First-principles data

compound, space group, system, method, remark, average volume per atom [A^3/atom], experimental value
SnMgTe2, #166, -, BEEF-vdW, -, 30.7, -
In3Al4AsBi6, R3m, +1.6% uniaxial strain along [0001], r2SCAN, -, 33.7, -
CuAg4F5, #87, -, r2SCAN, -, 14.1, -
NiK2Cl4, #123, -, PBEsol, -, 27.8, -
ZrSnSe2S2, P-4, at 1.5 GPa, rSCAN, -, 28.4, -
Cu2GeS3, Imm2, +1.5% biaxial strain in the (001) plane, PBEsol, -, 18.3, -
VAl1.5Pt1.5, #139, configurationally random alloy, r2SCAN, -, 14.8, -
SnCaK2O4, #10, -, mBEEF, -, 15.3, -
Sr2CN2F2, #164, -, r2SCAN, -, 16.8, -
Bi5TiLi11, #8, -, r2SCAN, -, 21.8, -
AlN, R3m, -0.8% uniaxial strain along [0001], PET-OMat-S (machine-learned potential), -, 10.6, unstrained AlN (P63mc): volume 10.43 Å³/atom (diffraction)
BiSbOTe2, #36, -, MACE-MPA-0+D3(BJ) (machine-learned potential), -, 26.9, -
PuSb, #225, -, r2SCAN+rVV10, -, 31.6, volume 30.15 Å³/atom (diffraction)
NiPdCaP2, #119, +2.4% uniaxial strain parallel to [001], PET-OMat-S (machine-learned potential), -, 15.8, -
ZnNb2Hf2, #139, -, r2SCAN, -, 18.8, -
SnInAg, #12, -1% uniaxial strain parallel to [001], HSE06, doubtful: it relaxed to a cell whose proportions differ from the given one's by over 8%, 24.9, -
CaB2C6, #38, -, r2SCAN+rVV10, -, 11.4, -
Ba6P2N, #14, -, r2SCAN+rVV10, -, 35.3, -
MgCu2Tl3F9, #25, -, r2SCAN+U, -, 13.8, -
Co5FeGe2, #139, -, MACE-MPA-0 (machine-learned potential), -, 11.5, -
CeY3Rh4P4, C2, +1% biaxial strain in the (001) plane, PET-OMat-S (machine-learned potential), -, 19.0, -
La5InTe4, I4/m, -, r2SCAN+rVV10, -, 34.2, -
hexagonal ZrO, -, -, PBEsol, -, 12.6, ZrO (Fm-3m): volume 12.33 Å³/atom (diffraction)
As2Se3, C2/m, -, PET-OMAD-S+D3(BJ) (machine-learned potential), -, 21.3, volume 23.13 Å³/atom (diffraction)